formula	space group	theory	V/N [Å3/atom]	lab value
La2Pt4Ge3P	P-4m2	DFT-r2SCAN	19.2	-
LuB2C2	P4/mbm	DFT-PBEsol	9.5	volume 9.76 Å³/atom (diffraction)
AlTaY	P4/nmm	optB88-vdW	22.4	-
NiTl$_{2}$Li$_{3}$O$_{6}$	C2/m	r²SCAN+U	10.8	-